Calculated properties

r²SCAN+U gives O₄SiV₂ (Pnma) a net spin moment of 0.00 μ_B/atom.

r²SCAN gives GeMo₉ (C2/m) a net spin moment of 0.00 μ_B/atom.

r²SCAN predicts that BaSc2Sn3 (C2/m) (remark: the magnetic order is undecided) has a net spin moment of 0.09 μ_B/atom.

HSE06 predicts that Cr₆O₁₁ (P1̄) has a net spin moment of 0.82 μ_B/atom.

r²SCAN gives Fe₄PdRh₃ (P4/mmm) a net spin moment of 2.07 μ_B/atom.

r²SCAN+rVV10 gives AlHTe (Pnma) a net spin moment of 0.00 μ_B/atom.

r²SCAN+rVV10 predicts that Cr₃Mn₃Te₈ (R3̄m) has a net spin moment of 1.64 μ_B/atom.

r²SCAN+rVV10 gives Bi₈Cu₃Li₅Ni₈ (R3̄m) a net spin moment of 0.00 μ_B/atom.

r²SCAN predicts that alpha-niobium dioxide has a net spin moment of 0.00 μ_B/atom.

r²SCAN gives CoErGe (Pnma) (remark: 4f moments left out) a net spin moment of 0.00 μ_B/atom.

Measurements on CuFeO2 (delafossite, rhombohedral, R-3m) find a saturation moment per atom of 1.25 μB (powder, in a saturating field, 8 K, pulsed-field magnetization). HSE06 predicts that cuprous ferrite (P4₁2₁2) has a net spin moment of 0.00 μ_B/atom.

r²SCAN gives Cu₄NiPd₅ (P4/mmm) a net spin moment of 0.00 μ_B/atom.

r²SCAN predicts that Ta2WCr (Fm-3m) has a net spin moment of 0.00 μ_B/atom.

r²SCANh predicts that Hg₃S₂Te (C2) has a net spin moment of 0.00 μ_B/atom.

r²SCAN+U+rVV10 predicts that Br₆CaKTi (C2/c) has a net spin moment of 0.11 μ_B/atom.

r²SCAN predicts that CaSc₄Tb₃Te₈ (R3̄m) (remark: 4f moments left out) has a net spin moment of 0.00 μ_B/atom.

MVS gives CeNaS₂ (R3̄m) (using the NaCeSe₂ cell parameters) a net spin moment of 0.25 μ_B/atom.

PBEsol predicts that CeFe₂In₃ (P6/mmm) (remark: doubtful) has a net spin moment of 0.00 μ_B/atom.

r²SCAN gives β-NbPd₃ (Pmmn) a net spin moment of 0.00 μ_B/atom.

r²SCAN+rVV10 predicts that Al₂CuP₅Sn₂ (C2) has a net spin moment of 0.00 μ_B/atom.

r²SCAN predicts that FePt₂ (C2/m) has a net spin moment of 1.30 μ_B/atom.

r²SCAN+U+rVV10 gives V2Te2O7F2 (P-1) a net spin moment of 0.15 μ_B/atom.

r²SCAN predicts that F₃HMn₂ (P4₂/m) has a net spin moment of 0.00 μ_B/atom.

r²SCAN predicts that CuGa₃Ti₃ (C2/m) has a net spin moment of 0.00 μ_B/atom.